Computed values

C16H11N3 (P-1), at 2 GPa | rVV10 | cell volume per atom 8.6 A^3/atom; vs experiment: C16H11N3 (P-1) at ambient pressure: volume = 9.89 Å³/atom (293 K, diffraction)